Calculated properties

We ran GW (G₀W₀@r2SCAN) on BaMgSe2 (No. 63) and found that its computed least direct gap is 3.82 eV, its quasiparticle weight at valence top is 0.78, its quasiparticle weight at conduction bottom is 0.82, its computed band gap with spin-orbit coupling is 3.58 eV and its computed least direct gap with spin-orbit coupling is 3.80 eV.
When a hydrogen interstitial (H_i) in BaNdGaO4 (No. 19) (optimal growth conditions for forming the defect) is calculated with r2SCAN with HSE06 band edges, the formation energy with Fermi level at valence band top (charge +1) is -1.70 eV and the formation energy with Fermi level at valence band top (charge -1) is 4.77 eV.
We ran r2SCANh on Pb3(B3O7)(NO3) (Pnma) and found that its volume is 13.5 Å³/atom. Experimentally, it has a volume of 13.46 Å³/atom (293 K, diffraction).
We ran r2SCAN+U on Cs3Mn3V4O16 (P-1) and found that its nearest neighbours (V–O) is 1.62 Å, its nearest neighbours (Mn–O) is 1.90 Å and its nearest neighbours (Cs–O) is 2.96 Å.
When the Ag(111)/monolayer GeSe contact is calculated with r2SCAN+rVV10, the unrelaxed work of separation is 0.903 J/m², the spacing is 2.716 Å, the work function of the contact is 4.474 eV and the change of vacuum level on adding the sheet is -0.139 eV.
When Mg3Ga4Al (No. 51) is calculated with r2SCAN meta-GGA, the electrons per atom (filled shells, Ga 4s) is 1.4, the band centre from the Fermi level (filled shells, Ga 4s) is -5.88 eV, the electrons per atom (filled shells, Ga 4p) is 2.5, the band centre from the Fermi level (filled shells, Ga 4p) is -3.45 eV, the electrons per atom (filled shells, Al 3p) is 2.1 and the band centre from the Fermi level (filled shells, Al 3p) is -4.67 eV.
We ran DFT (PBEsol) on Zr3Co3Zn2Hg (No. 38) (Amm2 atomic arrangement with 50% mixed pairs) and found that its density of states within about 0.4 eV of the Fermi level is 0.878 states/eV per atom, its spin polarisation near the Fermi level is -3.83 %, its largest spin moment on one atom is 0.361 μB and its energy relative to the Amm2 order with 33% unlike pairs is 4.562 meV/atom.
We ran r2SCAN+rVV10 shifted to the HSE06 gap on Rb2AgCdBr5 (No. 36) and found that its refractive index at 589 nm (along a) is 1.89, its refractive index at 589 nm (along b) is 1.88 and its refractive index at 589 nm (along c) is 1.87.